| Element | Ionization potential (eV) |
|---|---|
| Cl | 12.97 |
| Ar | 15.76 |
| K | 4.34 |
| Ca | 6.11 |
| Sc | 6.56 |
| Ti | 6.83 |
| V | 6.75 |
| Cr | 6.77 |
| Mn | 7.43 |
| Fe | 7.90 |